Computed values

ZnCa4Si7 in No. 5; linear response in r²SCAN; λ: 0.39
La2O(CN2)2 in C2/c, holes; r²SCAN+SOC; thermoelectric power at 600 K and a carrier density of 1e+18 cm⁻³: 771 μV/K; thermoelectric power at 600 K and a carrier density of 1e+19 cm⁻³: 573 μV/K; thermoelectric power at 600 K and a carrier density of 1e+20 cm⁻³: 375 μV/K; thermoelectric power at 600 K and a carrier density of 1e+21 cm⁻³: 182 μV/K
Fe3MoB4 in No. 6; PET-OMat-S (machine-learned potential); Hill shear modulus: 137.3 GPa; Young's modulus (Voigt–Reuss–Hill average): 345.3 GPa; Poisson's ratio (Voigt–Reuss–Hill average): 0.257; longitudinal sound velocity vl (polycrystalline): 7.596 km s⁻¹; transverse acoustic velocity vT in polycrystalline form: 4.341 km s⁻¹; elastic-constant Debye temperature TD: 697.3 K
HfGeCl6 in No. 163; r²SCAN+rVV10; zz component of the Hf electric-field-gradient tensor in its principal axis system: 1.53 ×10²¹ V/m²; EFG asymmetry parameter η at the Hf site: 0.00; magnitude of the Hf quadrupole coupling constant: 125 MHz; frequency of the uppermost Hf NQR line: 26.8 MHz; zz component of the Ge electric-field-gradient tensor in its principal axis system: 0.41 ×10²¹ V/m²; EFG asymmetry parameter η at the Ge site: 0.00
Sn7Au2Ca in No. 139, [001] axis strained uniaxially by +2.25%; GGA-PBEsol; theoretical band gap: 0.00 eV
Sn2Pb3Se2Te3 in No. 160; HISS; theoretical band gap: 0.55 eV
TiNb2HfO8 in No. 10; SCAN; density of states N(E) averaged over approximately EF ± 0.4 eV: 0.336 states/eV per atom; spin polarisation near the Fermi level: 71.20 %; largest atomic spin magnetic moment: 0.654 μB
Ti3O3N2 in No. 8; r²SCAN; electron Fröhlich coupling constant: 2.04; Eb (electron polaron): 184 meV; dimensionless Fröhlich hole–phonon coupling constant: 1.60; hole polaron binding energy: 146 meV
Bi12SbO20 in No. 197; r²SCAN; mean atomic volume: 16.6 Å^3/atom
MnBiF6 in No. 2; r²SCAN+U+rVV10; mean atomic volume: 12.9 Å^3/atom
VOSe in No. 14; r²SCAN+rVV10 (remark: the magnetic order is undecided); largest atomic magnetic moment: 1.00 μB; μ_0M_s: 0.24 T; lowest energy among non-FM spin configurations, referenced to FM: -1 meV per magnetic atom
potassium octafluorotantalate in No. 186; r²SCAN; C11: 55.6 GPa; C12: 29.5 GPa; C13: 19.9 GPa; C33: 49.0 GPa; C44: 14.4 GPa
LuCrO3 in Pnma, at 600 K; r²SCAN+U; κ_lat: 3.8 W m-1 K-1; isotopically pure κph: 3.8 W m-1 K-1; lattice thermal conductivity κL for 100 nm grains: 2.8 W m-1 K-1; lattice thermal diffusivity: 1.1 mm²/s; isochoric heat capacity Cv: 3.60 MJ/(m³ K); anharmonic phonon linewidth as a percentage of phonon frequency (weighted by heat capacity): 3.4
LiNbO3-type lithium tantalate, Zr_Li; HSE (remark: further charges may be stable); ε(+3/+1) − Ev: 4.81 eV; Ec − ε(+3/+1): 0.60 eV
Al5P4Sb in No. 160, same cell size and shape as Al5As4Sb; r²SCAN; lowest zone-center optical phonon frequency (negative if imaginary): 57.16 cm^-1
Pt9RhMn2 in No. 123; r²SCAN; DOS at EF with SOC: 0.97 per eV per atom; cohesive energy with SOC: 5.17 eV atom⁻¹
Ti2ScBa3O8 in No. 164; r²SCAN+U; d ln μ/d ln V of the magnetic moment μ: 0.19; bulk modulus (K): 94.2 GPa
aluminum arsenide; r²SCAN+rVV10; density ρ: 3.72 g/cc; E_compound − E_competing phases: -608 meV/atom; atomisation energy per atom: 4.01 eV atom⁻¹; vs measured: density 3.76 g/cm³ (cubic, 300 K), cohesive energy 3.78 eV per atom (bulk 3D crystal)
CeNa2Br6 in No. 148; r²SCAN+rVV10; bulk/shear modulus ratio: 1.91; compressional wave velocity: 2.39 km s⁻¹; S-wave velocity VS: 1.33 km s⁻¹; average sound velocity: 1.48 km s⁻¹; characteristic Debye temperature Θ: 139 K; minimum lattice thermal conductivity: 0.28 W m-1 K-1
CdMg2CaTe2Se2 in No. 139; rMS-RPBEl; directionally averaged hole effective mass (harmonic mean): 0.681 mₑ
BaZn2F6 in P-31m; r²SCAN; electron DOS effective mass: 0.53 mₑ; effective density of states for electrons at T = 300 K: 9.7e+18 cm^-3; energy separation to the next conduction band: 2.73 eV; hole eff. mass: 12 mₑ; hole DOS effective mass: 16 mₑ; NV (300 K): 1.6e+21 cm^-3
W2SeTe3 in No. 26, two-dimensional (2D) nanosheet, 1L; r²SCAN+rVV10; energy of cleavage: 0.36 J m⁻²
GaAl3Cu8Y2 in No. 115; GGA-PBEsol; mean atomic volume: 14.5 Å^3/atom
tetragonal calcium titanate perovskite, negative charge carriers (e⁻); HSE06+SOC; thermoelectric power at 600 K and a carrier density of 1e+18 cm⁻³: -725 μV/K; thermoelectric power at 600 K and a carrier density of 1e+19 cm⁻³: -527 μV/K; thermoelectric power at 600 K and a carrier density of 1e+20 cm⁻³: -329 μV/K; thermoelectric power at 600 K and a carrier density of 1e+21 cm⁻³: -141 μV/K
InNb2Ta in No. 123; r²SCAN; mean atomic volume: 18.6 Å^3/atom
Sr2ZnPtO6 in R-3; r²SCAN; one-dimensional r.m.s. amplitude of vibration of strontium atoms at 298 K: 0.095 Å; one-dimensional r.m.s. amplitude of vibration of zinc atoms at 298 K: 0.077 Å; one-dimensional r.m.s. amplitude of vibration of platinum atoms at 298 K: 0.061 Å; one-dimensional r.m.s. amplitude of vibration of oxygen atoms at 298 K: 0.110 Å
W2Hf2C3 in No. 12; r²SCAN; shear modulus μ: 113 GPa; elastic modulus: 290 GPa; negative ratio of transverse to axial strain: 0.29; density ρ: 14.1 g/cc; bulk modulus (K): 201 GPa; universal anisotropic index: 2.4
Ca2AcCuS4 in Cmcm; r²SCAN; me*[100]: 0.38 mₑ; me* along b: 0.57 mₑ; electron m* (∥ c): 0.73 mₑ
Ca2BaSi2 in No. 11; r²SCAN; mean atomic volume: 30.1 Å^3/atom
hafnium disulfide in No. 166; r²SCAN+rVV10 (remark: without LO-TO splitting); highest optical phonon frequency at Γ: 334 cm^-1; vs measured: HfS2 (P-3m1): highest zone-centre phonon 336 cm⁻¹ (single crystal, Raman scattering)
manganese tetraboride in No. 71; r²SCAN; magnetization M: 0.00 μB/atom
glassy Si23Mg21.2O32.9N22.9; r²SCAN+rVV10 (remark: a learned potential made the glass); density ρ: 2.897 g/cc; Young's modulus E: 143.360 GPa; avg. CN of cations: 4.367; mean bond length ⟨d⟩: 1.896 Å; E_form: -2.192 eV atom⁻¹